Simulation summary

At the r2SCAN level, Al4Ga3V2 (C2/m, No. 12) shows a ρλ product along the least favorable axis of 35.1 ×10⁻¹⁶ Ω m².

At the rVV10 level, Au4H4SeS3 (Cm) (-2.4% biaxial strain in the (100) plane, other dimensions held) shows a theoretical band gap of 1.44 eV.

According to PBEsol, V2Ag2MgBaO8 (P-3, No. 147) (+0.8% uniaxial strain along [0001]) has an energy difference ΔE with respect to the unstrained lattice of 0.152 meV per atom and a uniaxial stress (tension positive) of 0.668 GPa.

According to PBEsol+DMFT at 600 K, CoAs2O4 (P42/mbc, No. 135) has a DMFT fractional weight of one magnetic ion species in the states at the poorer gap edge of 0.00 %.

At the r2SCAN level, Cd2OSe (Cmc21, No. 36) (at 300 K) shows a size of cubic forces relative to harmonic forces in per cent for classical thermal motion of 25, a percent of heat-carrying phonon scattering due to four-phonon processes of 18 and a percentage contribution of tunneling to thermal conductivity of 8.

At the r2SCAN+rVV10 level, AlPd2MgBa2 (Ibam, No. 72) shows a bulk modulus B of 21 GPa.

At the r2SCAN+rVV10 level, Al2EuTe4 (P4/nbm, No. 125) shows an energy above the hull (EAH) of 0.0 meV per atom, a cohesive energy of 3.81 eV/atom, a mass density of 5.29 g/cc and a SOC-corrected formation energy of -0.954 eV/atom.

At the r2SCAN+rVV10 and r2SCAN level, Sn2Mg2AsP3 (C2, No. 5) shows a position of the strongest infrared absorption band of 332 1/cm, a band strength A of the most intense IR absorption of 581 km/mol, a total infrared absorption intensity of 2903 km/mol and a frequency of the highest polar LO mode of 385 1/cm.

At the r2SCAN level, Al3Mo4V2C3 (C2/c, No. 15) shows a theoretical band gap of 0.00 eV.

According to r2SCAN, AgF3 (Pnma, No. 62) has a F_vib including zero-point energy at 50 K of 44 meV per atom, a F_vib including zero-point energy at 100 K of 41 meV per atom, a F_vib including zero-point energy at 200 K of 26 meV per atom, a F_vib including zero-point energy at 298 K of 2 meV per atom, a F_vib including zero-point energy at 600 K of -112 meV per atom and a F_vib including zero-point energy at 1000 K of -323 meV per atom.

According to r2SCAN+rVV10 shifted to the HSE06 gap, BiCs (P21/c, No. 14) has a n(589 nm) at 14° from the a axis of 2.89, a principal refractive index at 589 nm (axis inclined 38° to c) of 3.36 and an index of refraction along b at a wavelength of 589 nm of 3.97.

At the DD-RSH-CAM level, the H_i defect in Mg4Se3S (Pmn21, No. 31) shows an ε(+/-) − Ev of 2.78 eV and an Ec − ε(+/-) of 2.03 eV.

At the r2SCAN level, YCaAsS (R3m, No. 160) shows a band-gap shift per unit pressure of -51.4 meV/GPa, a theoretical derivative of the band gap with respect to ln V of 3.40 eV, a theoretical slope of the minimum direct gap vs. ln(V/V0) of 2.63 eV and an inverse volume compressibility of 66.2 GPa.

In the lab, unstrained CrCuO2 (R-3m) shows an ordered moment of 2.8 μB (single crystal, for Cr, 5 K, neutron diffraction). At the HSE06 level, CrCuO2 (Cmcm, No. 63) (+1.5% uniaxial strain along [100]) shows a maximum local spin moment of 2.850 Bohr magnetons.

According to r2SCAN, Pd2V (Immm, No. 71) has a heat of formation of -0.31 eV/atom.

At the r2SCAN level, Pr4NS3Cl3 (P63mc, No. 186) (at 300 K) shows a frequency at 50% cumulative lattice thermal conductivity for 100 nm grains of 84 1/cm and a frequency at 90% cumulative lattice thermal conductivity for 100 nm grains of 254 1/cm.

At the r2SCAN+rVV10 shifted to the HSE06 gap level, AgCs5Br4 (I4/mmm, No. 139) shows a refractive index in the long-wavelength limit of 1.80, an ε∞ of 3.26, a n at 589 nm of 1.95, a long-wavelength refractive-index anisotropy of 0.055, a refractive-index anisotropy at 589 nm of 0.107 and a photon energy at which the direct absorption coefficient reaches 1 μm⁻¹ of 1.93 eV.

At the r2SCAN level, Al2Ga8Ag (P4/mmm, No. 123) shows a N(EF) of 0.35 per eV per atom.

At the r2SCAN level, the (1 0 0) facet of GaNi3H (Pm-3m, No. 221) (no spin) shows a surface energy of 2.05 J m-2.

According to r2SCAN, Mg3Pt4In (I4/mmm) has a Pt 5d partial density of states at the Fermi level per eV per Pt atom of 0.12, an In 5s partial density of states at the Fermi level per eV per In atom of 0.058 and an In 5p partial density of states at the Fermi level per eV per In atom of 0.35.

According to r2SCAN, La4Au2N (Cmce) has an average Bader charge of La of 1.43 e, an average Bader charge of Au of -1.94 e and an average Bader charge of N of -1.82 e.

According to r2SCAN+rVV10 with HSE06 band edges, Li on Cd's site in Mg2CdSe3 (Cc) (in the growth that favours it most) (remark: further charges may be stable) has a ΔHf (EF = E_VBM + Eg/2) of 0.41 eV.

At the r2SCAN level, TiZrCuS4 (Imma, No. 74) shows a modulus of rigidity of 37.2 GPa, an E-modulus of 98.4 GPa, a Poisson's ratio of 0.32, a mass density of 4.13 g/cc, an inverse volume compressibility of 91.3 GPa and a universal anisotropy index A^U of 0.09.

According to r2SCAN, AuIn2SnBi (P3m1) (-1.5% biaxial strain in the (0001) plane) has a lattice strain Δd/d0 of the (0001) planes of 1.976 %.

At the r2SCAN+rVV10 level, melt-quenched amorphous Ge34S36Te30 (remark: a learned potential made the glass) shows a harmonic lattice specific heat CV at 500 K of 0.325 J g⁻¹ K⁻¹ and a harmonic lattice specific heat CV at 600 K of 0.328 J g⁻¹ K⁻¹.

According to OFR2, the C_N defect (next to 1 Hf and 5 Ti) in Ti3HfN4 (I4/mmm, No. 139) (1 in 16) has a density of states N(E) averaged over approximately EF ± 0.4 eV of 0.416 states/eV per atom.

According to rVV10, W2N3I3 (Pm) has a mass density of 6.723 g/cc, a mean distance to the closest neighbouring atom of 2.351 Å, a lattice parameter along the a axis of 4.967 Å, a unit cell dimension b of 3.176 Å, a length of lattice vector c of 12.39 Å and an angle between the a and c axes of the conventional cell of 92.46 deg.

At the PBE0-1/3 level, ScSrBaSbO6 (Cm, No. 8) (remark: doubtful: the cell and its end members may not have kept one structure) shows a formation energy referenced to the C2/m phases of Sr2ScSbO6 and Ba2ScSbO6 of 10.99 meV per atom.

At the r2SCAN+rVV10 level, Nb2O5 (P21/m) shows an elastic stiffness C46 of -9.9 GPa.

According to r2SCAN, Au3CuMg4 (R-3m, No. 166) has a Cu 3d orbital occupancy per atom of 9.9, an occupied Cu 3d band centre relative to EF of -2.96 eV, an Au 5d orbital occupancy per atom of 9.8 and an occupied Au 5d band centre relative to EF of -5.18 eV.

At the r2SCAN level, Ga3Ir4NiY2 (P-4m2, No. 115) shows a nearest-neighbour bond length d(Ir–Ga) of 2.43 Å, a nearest-neighbour bond length d(Ni–Ir) of 2.48 Å and a nearest-neighbour bond length d(Y–Ir) of 3.13 Å.

According to r2SCAN+rVV10 with HSE06 band edges, tetragonal AlInAs2(112) [zincblende (110)] with a cubic CuI(110) overlayer, lattice match 2 (remark: not checked against measurements) has a VBO (CuI − AlInAs2) of -0.23 eV and a CBO (CuI − AlInAs2) of 0.93 eV.